r²SCAN predicts that Sn₅Cu₆ [C2/c, #15] has a bulk modulus B0 of 94 GPa. Experiment gives it a bulk modulus of 84.4 GPa (ultrasonic pulse-echo). r²SCAN predicts that Ag₃O₈C₂ [P2₁/c, #14] has a bulk modulus B0 of 44 GPa. r²SCAN+rVV10 gives perovskite SnCdO₃ a bulk modulus B0 of 191 GPa. Measurements on SnCdO3 (phase not stated) find a bulk modulus of 185 GPa. r²SCAN gives Rh₃LaO₆ [C2/m, #12] a bulk modulus B0 of 140 GPa.